By experiment, one obtains for C4H5O2 (P-1, 22 atoms per cell, 213 K, diffraction) a conventional cell volume of 208.1 Å³.

Measurements on Ca4Si3H2O11 (Ama2, Z = 8, 296 K, diffraction) yield a conventional cell volume of 1935 Å³.

Measurements on ScInAu2 (Fm-3m, Z = 4, polycrystal, powder X-ray diffraction) yield a conventional cell volume of 300.1 Å³.

By experiment, one obtains for Y8H15C3ClO25 (P63, 104 atoms per cell, 296 K, diffraction) a conventional cell volume of 1149 Å³.

Measurements on LaPd2P2 (ThCr2Si2 type, I4/mmm, 10 atoms per cell, X-ray powder diffraction) yield a conventional cell volume of 172.9 Å³.

By experiment, one obtains for ErAl7Au3 (R-3c, hexagonal axes, Z = 6, diffraction) a conventional cell volume of 1161 Å³.

By experiment, one obtains for U3Sb4Co3 (I-43d, 40 atoms per cell) a conventional cell volume of 800.2 Å³.

By experiment, one obtains for C2H7O2N3 (P-1, 28 atoms per cell, 293 K, diffraction) a conventional cell volume of 223.4 Å³.

Measurements on CaTe (B1, Fm-3m, 8 atoms per cell) yield a conventional cell volume of 257.8 Å³.

By experiment, one obtains for FeI2 (CdI2 type, P-3m1, Z = 1) a conventional cell volume of 95.27 Å³.

Measurements on U2Co3Si (MgZn2 type, P63/mmc, 12 atoms per cell) yield a conventional cell volume of 173.5 Å³.

By experiment, one obtains for Sr10P6SO24 (P-3, 41 atoms per cell, diffraction) a conventional cell volume of 600.5 Å³.

Measurements on EuAl2Ge2 (P-3m1, 5 atoms per cell, X-ray diffraction) yield a conventional cell volume of 112.6 Å³.

Measurements on ZnAl2Te4 (defect chalcopyrite, I-4, Z = 2, 298 K, structure type marked uncertain) yield a conventional cell volume of 420 Å³.

By experiment, one obtains for C4H8O2NBr (P212121, 64 atoms per cell, 90 K, diffraction) a conventional cell volume of 638.7 Å³.

By experiment, one obtains for TcBr4 (Pbca, 40 atoms per cell, single crystal, single-crystal X-ray diffraction) a conventional cell volume of 1135 Å³.

By experiment, one obtains for ScTe (NiAs type, P63/mmc, 4 atoms per cell) a conventional cell volume of 99.1 Å³.

By experiment, one obtains for KZnF3 (Pm-3m, Z = 1) a conventional cell volume of 66.43 Å³.

By experiment, one obtains for Rb4Au6S5 (P-62c, Z = 2, diffraction) a conventional cell volume of 858.8 Å³.

Measurements on BaLu2NiO5 (Pnma, 36 atoms per cell, diffraction) yield a conventional cell volume of 472.8 Å³.

Measurements on CuH10C6N3 (R-3, hexagonal axes, Z = 18, 195 K, diffraction) yield a conventional cell volume of 4794 Å³.

Measurements on PrP (Fm-3m, Z = 4, diffraction) yield a conventional cell volume of 201.2 Å³.

Measurements on GaCoC2N3F5 (Imma, Z = 4, 296 K, diffraction) yield a conventional cell volume of 621.8 Å³.

Measurements on SrGeAu3 (P4/nmm, Z = 2, 295 K, diffraction) yield a conventional cell volume of 216.3 Å³.